Computed values

Within r2SCAN+rVV10, a film of AgCu<sub>2</sub>PS<sub>4</sub>(010) on CuAlS<sub>2</sub>(101) is found to have an interfacial work of separation of 0.507 J/m², a shortest interfacial contact distance of 2.23 Å and an interface dipole potential step ΔV of -0.232 eV.
Within r2SCAN meta-GGA, Rh<sub>2</sub>PtS<sub>4</sub> in Fd-3m is found to have a mean atoms-in-molecules (AIM) charge on Pt of 0.22 e, a mean atoms-in-molecules (AIM) charge on Rh of 0.58 e and a mean atoms-in-molecules (AIM) charge on S of -0.34 e.
Within r2SCAN meta-GGA, a neutral vacancy on the Al sublattice (VAl) in Al<sub>3</sub>Cu<sub>2</sub> in P-3m1 (2d position, fractional coordinates 1/3, 2/3, 0.65, aluminum-rich environment) (remark: ends as Cu on Al's site beside a vacancy of Cu) is found to have a formation energy before relaxation of 1.05 eV and a change in total magnetic moment of 0.0 Bohr magnetons.
Within r2SCAN meta-GGA, Ni<sub>2</sub>HfSc in Fm-3m (remark: metallic, and in good metals electrons carry most of the heat) is found to have a bulk modulus divided by modulus of rigidity of 2.73, a speed of sound (longitudinal) of 4.82 km s⁻¹, a transverse speed of sound of 2.39 km s⁻¹, an average speed of sound of 2.68 km s⁻¹, a Debye temperature (Θ<sub>D</sub>) of 319 K and a κ<sub>ph</sub>,min of 0.85 W m-1 K-1.
Ga<sub>2</sub>MgBa<sub>2</sub>P<sub>4</sub> in C2/m was studied in r2SCAN meta-GGA, where its K<sub>0</sub> equals 53 GPa.
Within r2SCAN+U+rVV10, MnPbGeO<sub>4</sub> in Pnma is found to have a ΔE<sub>f</sub> of -1.77 eV/atom.
Within r2SCAN+rVV10, ordered CdGeAs<sub>1.5</sub>P<sub>0.5</sub> in C2 is found to have a calculated band gap of 0.44 eV.
CuCrO3 in C2/m was studied in r2SCAN+U, where its net magnetization equals 0.20 μ_B/atom.
a film of zinc-blende BN(110) on XeF<sub>2</sub>(101) was studied in r2SCAN+rVV10, where its interfacial work of separation equals 1.80 J/m², its shortest interfacial contact distance equals 1.34 Å and its interface dipole potential step ΔV equals -0.828 eV.
RuTe<sub>2</sub> in Pa-3 (at 3 GPa) was studied in HSE06 hybrid DFT, where its calculated band gap equals 0.68 eV. Experimentally, RuTe2 (Pa-3) at ambient pressure has a band gap of 0.39 eV (single crystal, optical absorption).
Within r2SCAN meta-GGA, Fe<sub>3</sub>CeB<sub>2</sub> in Cmmm is found to have a ρ × λ (worst axis) of 18.7 ×10⁻¹⁶ Ω m² and a degree of spin polarization of the current of 3 %.
Sc3SbN2 in P63/mmc was studied in r2SCAN meta-GGA, where its n(N 2p) per atom summed over filled states equals 4.2 and its mean energy of the filled nitrogen 2p states measured from the Fermi level equals -4.30 eV.
Within DFT (PBEsol), the (11-20) surface of MgV4AlC2 in P-6m2 (4.4 Å film) is found to have a surface energy γ of 2.72 J/m².
Re2Co2Pd2GaAl in P-4m2 was studied in r2SCAN+rVV10, where its net magnetization equals 0.59 μ_B/atom.
SnAs4Se7 in P-3m1 was studied in r2SCAN+rVV10, where its rigidity modulus equals 26.0 GPa, its Young modulus equals 64.3 GPa, its Poisson's coefficient ν equals 0.24, its density ρ equals 5.70 g/cm³, its bulk modulus −V(∂P/∂V) equals 36.8 GPa and its universal anisotropy equals 1.4.
Within r2SCAN shifted to the HSE06 gap, Li<sub>2</sub>KAsS<sub>4</sub> in I-42m is found to have a refractive index extrapolated to infinite wavelength of 2.07, an optical dielectric constant of 4.29, a refractive index at a wavelength of 589 nm of 2.15, an optical anisotropy Δn in the long-wavelength limit of 0.032, a refractive-index anisotropy at 589 nm of 0.037 and an Abbe number (ν<sub>d</sub>) of 18.
Within r2SCAN+rVV10, IrNa<sub>2</sub>KBr<sub>6</sub> in R3 is found to have a hull distance of 75 meV/atom, a cohesion energy of 3.16 eV/atom, a density ρ of 4.31 g/cm³ and a heat of formation with spin-orbit effects included of -1.194 eV/atom.
Within r2SCAN+rVV10 and r2SCAN, ordered Cd<sub>0.875</sub>Zn<sub>0.125</sub>Te in F-43m (remark: signs depend on the cell's orientation) is found to have a piezoelectric modulus e<sub>14</sub> of -0.07 C/m2.
Within HSE06 hybrid DFT, CuYSe<sub>2</sub> in P2/m is found to have a calculated band gap of 1.61 eV.
Within r2SCAN+rVV10, a film of TlBiTe<sub>2</sub>(10-14) on InGaP<sub>2</sub>(112) [zincblende (110)] is found to have an interfacial work of separation of 0.476 J/m², a shortest interfacial contact distance of 2.51 Å and an interface dipole potential step ΔV of -0.588 eV.
Within r2SCAN meta-GGA, Al<sub>3</sub>Cu<sub>2</sub>NiTiSc<sub>2</sub> in Amm2 is found to have a real relative permittivity (n² − k²) at 633 nm of -3.6 and a dielectric loss factor ε″ at 633 nm wavelength of 22.
Within r2SCAN meta-GGA, ZnPt<sub>2</sub>NiSc<sub>2</sub> in Ibam is found to have an electric field gradient (EFG) V<sub>zz</sub> at scandium nuclei of 0.92 ×10²¹ V/m², a η<sub>Q</sub>(Sc) of 0.08, an unsigned quadrupole coupling constant (QCC) of Sc of 4.87 MHz, a position of the highest-frequency peak in the scandium NQR spectrum of 1.04 MHz, an electric field gradient (EFG) V<sub>zz</sub> at nickel nuclei of -0.90 ×10²¹ V/m² and a η<sub>Q</sub>(Ni) of 0.72.
Within DFT (PBEsol), PtHfSr<sub>2</sub>O<sub>6</sub> in Fm-3m (at 5 GPa) is found to have a median photon energy hν for optical transitions of 7.248 eV.
SrLiSeCl in R-3m was studied in r2SCAN+rVV10 shifted to the HSE06 gap, where its photon energy at which the direct absorption coefficient reaches 1 μm⁻¹ equals 4.57 eV, its calculated excess of the optical onset over the energy gap equals 0.16 eV, its photon energy at which the direct absorption coefficient reaches 10 μm⁻¹ equals 5.00 eV, its direct contribution to the absorption coefficient at 589 nm equals 0.00 per μm and its ideal solar cell efficiency for a 0.5 μm thick absorber with direct absorption only equals 0.0 %.